Simulation summary

| crystal | space group | observed | functional | result |
|---|---|---|---|---|
| GeSiO3 | R-3, No. 148 | - | HSE06 | computed least direct gap 4.83 eV |
| NbSe2IBr | Cm, No. 8 | - | HSE06 | computed least direct gap 1.87 eV |
| ThOSe | P4/nmm | band gap 1.65 eV (single crystal, single-crystal optical absorption), density 9.49 g/cm³ (PbFCl type, X-ray density, X-ray diffraction) | HSE06 | computed least direct gap 1.54 eV; density 9.54 g/cm³; energy above competing phases -110 meV/atom |
| InSeBr | R3m | - | HSE06 | computed least direct gap 2.55 eV |
| Cs2CeI4Br2 | I4/mmm | - | r2SCAN+rVV10 | computed least direct gap 0.87 eV |
| PbBr2 | P2_1/m, No. 11 | PbBr2 (Pnma): optical gap 3.97 eV (8 K, polarized reflectance), density 6.667 g/cm³ | HSEsol | computed least direct gap 3.74 eV; density 6.19 g/cm³ |
| CsAuTe | Pmma, No. 51 | - | HSEsol | computed least direct gap 1.66 eV; density 6.45 g/cm³; energy above competing phases -50 meV/atom |
| LuBiTe2S | R3m, No. 160 | - | HSE06 | computed least direct gap 0.94 eV |
| K2Mg2AsP | P4/nmm | - | HSE06 | computed least direct gap 2.27 eV |
| CaMgNH | P3m1 | - | HSE06 | computed least direct gap 3.52 eV |
| ZnBe3Se4 | I-42m, No. 121 | - | HSE06 | computed least direct gap 3.54 eV |
| EuHf(BO3)2 | R-3 | - | r²SCAN | computed least direct gap 1.19 eV |
| ordered InGa0.5Al0.5O3 | P-6m2, No. 187 | - | HSE06 | computed least direct gap 3.90 eV; density 6.29 g/cm³; energy above competing phases 21 meV/atom |
| TlInSi2Se6 | I4/mcm | - | HSE06 | computed least direct gap 2.74 eV |
| MgBe2Cl6 | C2/c, No. 15 | - | HSE06 | computed least direct gap 7.08 eV |
| YBi2O4Cl | P4/mmm, No. 123 | - | HSE06 | computed least direct gap 2.79 eV |
| ordered FeSe1.5S0.5 | P2_1, No. 4 | - | r²SCAN | computed least direct gap 0.52 eV |
| Tl2PtS2 | Pbam | - | HSE06 | computed least direct gap 1.43 eV |
| Tl2Cd3Br8 | R-3m, No. 166 | - | HSE06 | computed least direct gap 4.01 eV |
| AuPTe | P2_12_12_1, No. 19 | - | HSE06 | computed least direct gap 1.00 eV |
| Cs2KSb | F-43m, No. 216 | - | HSE06 | computed least direct gap 1.62 eV |
| HgAl2S4 | I-4, No. 82 | - | HSE06 | computed least direct gap 3.28 eV |
| Cs2ZnMn2Se4 | P4_2/nnm, No. 134 | - | r2SCAN+rVV10 | computed least direct gap 2.44 eV |
| Li2Th(CN2)3 | R-3c, No. 167 | - | HSE06 | computed least direct gap 5.04 eV |